Simulation summary

We ran r²SCAN on the (010) surface of GdBiFe2O6 (space group Pmc21) and found that its surface energy is 1.1 J/m².

We ran anisotropic Eliashberg theory in r²SCAN on hexagonal BaZn5 intermetallic (space group P6/mmm) (spin-orbit: if heavy) and found that its superconducting temperature by anisotropic Eliashberg theory in r2SCAN, with any correction for spin-orbit coupling is 3.0 K.

When hexagonal Y10RhAl3 intermetallic (space group P6_3/mmc) is calculated with r²SCAN, the electrons per atom (filled shells, Y 4d) is 2.0, the band centre from the Fermi level (filled shells, Y 4d) is -1.34 eV, the electrons per atom (filled shells, Rh 4d) is 8.4, the band centre from the Fermi level (filled shells, Rh 4d) is -2.95 eV, the electrons per atom (filled shells, Al 3p) is 2.4 and the band centre from the Fermi level (filled shells, Al 3p) is -1.85 eV.

We ran r²SCAN on triclinic magnesium titanium nitride Mg4TiN4 (space group P-1) and found that its volume is 12 Å³ per atom.

We ran r²SCAN on monoclinic silver fluoride Ag5F8 (space group C2/m) and found that its Curie temperature is 37 K, its mean field temperature is 178 K and its Curie Weiss temperature is 140 K.

We ran r²SCAN on rhombohedral CaPd6Al12 intermetallic (space group R-3m) and found that its nearest neighbours (Pd–Al) is 2.49 Å and its nearest neighbours (Ca–Al) is 3.23 Å.

We ran r²SCAN+U on orthorhombic francium titanium vanadium fluoride FrTiVF6 (space group Imma) and found that its mean spins with what they induce (Ti) is 1 μB and its mean spins with what they induce (V) is 3 μB.

When orthorhombic rubidium calcium zinc fluoride RbCaZnF6 (space group Imma) is calculated with r²SCAN shifted to the HSE06 gap, the refractive index at 589 nm (along a) is 2.42, the refractive index at 589 nm (along b) is 1.46 and the refractive index at 589 nm (along c) is 2.55.

When Hf4NiZn (space group Cmmm) is calculated with GGA-PBEsol, the elastic Debye temperature is 263.0 K.

When rock-salt SrO (space group Fm-3m) (+3% biaxial strain in the (110) plane) is calculated with SCAN, the volume is 18 Å³ per atom. When unstrained SrO (Fm-3m) is measured, the volume is 17.18 Å³/atom (diffraction).

When orthorhombic ordered Sn0.25Ge0.75Te (space group Pmn2_1) is calculated with r²SCAN+rVV10 (remark: has imaginary modes), the most imaginary phonon frequency is -41 cm-1, the highest phonon frequency is 173 cm-1 and the highest longitudinal phonon frequency at gamma is 157 cm-1.

When TiRhSi (space group Pnma) is calculated with r²SCAN, the interband ε2 (0.5 eV) is 20, the interband ε2 (0.75 eV) is 27, the interband ε2 (1 eV) is 35, the interband ε2 (1.25 eV) is 34, the interband ε2 (1.5 eV) is 31 and the interband ε2 (2 eV) is 25.